First-principles data

Q: What does r2SCAN meta-GGA give for Sm2BiO2 (I4/mmm, #139)?
A: The highest mode slope is 6.5 cm-1/GPa, the highest mode Gruneisen parameter is 0.90, the least Gruneisen parameter of modes from 50 cm-1 is 0.6 and the bulk modulus is 71 GPa.

Q: What does r2SCAN meta-GGA give for gamma-magnesium orthogermanate?
A: The highest mode slope is 5.3 cm-1/GPa, the highest mode Gruneisen parameter is 1.23, the least Gruneisen parameter of modes from 50 cm-1 is 0.02 and the bulk modulus is 177 GPa.
In the lab, Mg2GeO4 (Fd-3m) shows a bulk modulus of 179 GPa (spinel, single crystal, 298 K, adiabatic).

Q: What does r2SCAN meta-GGA give for NaPrO2 (I41/amd)?
A: The highest mode slope is 3.5 cm-1/GPa, the highest mode Gruneisen parameter is 0.70, the least Gruneisen parameter of modes from 50 cm-1 is -1.1 and the bulk modulus is 78 GPa.

Task: estimate the r2SCAN+rVV10 result for La3ZnO (Imma, #74).
Answer: highest mode slope 10.2 cm-1/GPa, highest mode Gruneisen parameter 2.01, least Gruneisen parameter of modes from 50 cm-1 -0.4 and bulk modulus 68 GPa

Task: estimate the r2SCAN meta-GGA result for B-niobium pentoxide (C2/c, #15).
Answer: highest mode slope 2.3 cm-1/GPa, highest mode Gruneisen parameter 0.27, least Gruneisen parameter of modes from 50 cm-1 -0.84 and bulk modulus 111 GPa

Task: estimate the r2SCAN meta-GGA result for AgAsS2 (R-3, #148).
Answer: highest mode slope 0.8 cm-1/GPa, highest mode Gruneisen parameter 0.06, least Gruneisen parameter of modes from 50 cm-1 -0.04 and bulk modulus 28 GPa

Task: estimate the r2SCAN meta-GGA result for Zr4CoP (P4/mcc, #124).
Answer: highest mode slope 4.3 cm-1/GPa, highest mode Gruneisen parameter 1.84, least Gruneisen parameter of modes from 50 cm-1 0.2 and bulk modulus 128 GPa

Q: What does r2SCAN+rVV10 give for 1T-PtSe2 (P-3m1)?
A: The highest mode slope is -1.8 cm-1/GPa, the highest mode Gruneisen parameter is -0.17, the least Gruneisen parameter of modes from 50 cm-1 is -0.22 and the bulk modulus is 21 GPa.

Q: What does r2SCAN meta-GGA give for Y6MoO12 (R-3)?
A: The highest mode slope is 4.7 cm-1/GPa, the highest mode Gruneisen parameter is 0.96, the least Gruneisen parameter of modes from 50 cm-1 is 0.83 and the bulk modulus is 155 GPa.

Task: estimate the r2SCAN meta-GGA result for Ba2Mg3Si4 (C2/m, #12).
Answer: highest mode slope 10.5 cm-1/GPa, highest mode Gruneisen parameter 1.41, least Gruneisen parameter of modes from 50 cm-1 0.81 and bulk modulus 53 GPa

Q: What does r2SCAN+U give for SrCo2F6 (P-31m, #162)?
A: The highest mode slope is 8.0 cm-1/GPa, the highest mode Gruneisen parameter is 1.30, the least Gruneisen parameter of modes from 50 cm-1 is -5.0 and the bulk modulus is 74 GPa.

Q: What does r2SCAN meta-GGA give for icosahedral boron arsenide (B6As)?
A: The highest mode slope is 6.4 cm-1/GPa, the highest mode Gruneisen parameter is 1.19, the least Gruneisen parameter of modes from 50 cm-1 is -0.01 and the bulk modulus is 190 GPa.
In experiments on B6As (R-3m), the bulk modulus is 150 GPa (powder, 300 K, synchrotron X-ray diffraction in a diamond anvil cell).